{"compound": "beta-cristobalite SiO2", "space_group": "I-42d, tetragonal", "system": "at 2 GPa", "lab value": "SiO2 (amorphous): electron mass 0.5 m_e (film, tunnelling effective mass, thermally grown thin oxide, Fowler-Nordheim tunnelling)", "method": "mBJ", "m_e* [mₑ]": 0.62}
{"compound": "NaSbF6", "space_group": "Fm-3m, cubic", "system": "+1.5% uniaxial strain along [111]", "method": "LDA", "computed VBM–CBM gap [eV]": 4.6}
{"compound": "HfPd6Tl", "space_group": "P-6m2, hexagonal", "method": "r²SCAN", "incompressibility [GPa]": 170}
{"compound": "α-PbSnF4", "space_group": "P4/nmm", "method": "the Bethe-Salpeter equation (on r²SCAN's bands)", "BSE-calculated electron–hole binding energy of the lowest-lying spin-singlet exciton [eV]": 0.658, "energy of the first bright exciton relative to the lowest singlet exciton [meV]": 0.000, "total oscillator strength of the first bright excitonic transition [per nm³]": 6.81, "lowest bright exciton oscillator strength for optimally polarised light [per nm³]": 10.2, "exciton singlet–triplet splitting [meV]": 555.2}
{"compound": "CaCu2Sn2", "space_group": "P4/nmm, tetragonal", "method": "r²SCAN", "net spin moment [μ_B/atom]": 0.0}
{"compound": "ordered Ba2NBr0.2Cl0.8", "space_group": "R-3m, rhombohedral", "method": "r²SCAN+rVV10", "cell volume per atom [Å3/atom]": 28}
{"compound": "MgTi2Ag2", "space_group": "I4/mmm, tetragonal", "method": "r²SCAN", "formation enthalpy [eV per atom]": -0.1}
{"compound": "Ti2CGe", "space_group": "P63/mmc, hexagonal", "system": "on the lattice of Ti2CS", "lab value": "unstrained Ti2CGe (211 MAX phase, P63/mmc): resistivity 30 μΩ cm (300 K)", "method": "PBEsol", "basal-plane ρ_e-ph at 300 K [μΩ-cm]": 34.95, "c-axis electron-phonon resistivity at 300 K [μΩ-cm]": 29.08, "λ_ep": 0.598, "300 K electron mean free path [nm]": 3.701}
{"compound": "bcc Mo", "system": "+1% uniaxial strain along [111]", "lab value": "unstrained Mo (Im-3m): volume 15.57 Å³/atom (diffraction)", "method": "PET-MAD-S 1.6 (machine-learned potential)", "cell volume per atom [Å3/atom]": 16}
{"compound": "ZrBeB", "space_group": "P63/mmc", "method": "PBEsol, harmonic", "lowest non-acoustic phonon frequency at Γ using the PBEsol functional (negative values denote imaginary modes) [cm-1]": 198, "highest Γ-point phonon frequency without LO-TO splitting (PBEsol) [cm-1]": 710, "minimum phonon wavenumber over wave vectors that double the unit cell (DFT-PBEsol, negative when imaginary) [cm-1]": 131, "most negative imaginary-mode wavenumber calculated with the PBEsol functional (0 if none) [cm-1]": 0, "highest phonon frequency calculated with PBEsol [cm-1]": 710, "mean vibrational frequency calculated with the PBEsol functional [cm-1]": 416}
{"compound": "P-doped (10^17.87 cm⁻³) ZnTe alloyed with 11% ZnSe and grown at 1000 °C with an anion share of 0.27", "method": "HSE (33% exact exchange) defect energies with mass action", "log10 p (cm^-3)": 17.57, "log10 of the solubility limit in cm⁻³": 19.47, "dopant supersaturation [eV]": -0.787}
{"compound": "Mg4O3F2", "space_group": "P-3m1, trigonal", "method": "vdW-DF3-opt2", "crystallographic density D_x [g/cm³]": 3.31, "energy relative to the most stable decomposition products [meV atom⁻¹]": 49}
{"compound": "InRhSe2Cl2", "space_group": "P21/m, monoclinic", "method": "r²SCAN+rVV10", "crystallographic density D_x [g/cm³]": 5.22, "energy relative to the most stable decomposition products [meV atom⁻¹]": 100, "cohesive energy [eV per atom]": 3.62}
{"compound": "ordered Sc0.5In0.5N", "space_group": "P3m1, trigonal", "system": "+1.2% biaxial strain in the (0001) plane", "method": "GW (G0W0@PBE)", "computed lowest direct band-gap energy E_dir [eV]": 2.180}
{"compound": "SrMgGe2O6", "space_group": "C2/c, monoclinic", "system": "temperature: 300", "method": "Boltzmann equation in r²SCAN", "average κ_L at 300 K (BTE, r2SCAN) [W m⁻¹ K⁻¹]": 5.16}
{"compound": "ordered Cs0.5K0.5NiF3", "space_group": "P4/mmm, tetragonal", "method": "r²SCAN", "crystallographic density D_x [g/cm³]": 4.92, "energy relative to the most stable decomposition products [meV atom⁻¹]": 30, "cohesive energy [eV per atom]": 4.20}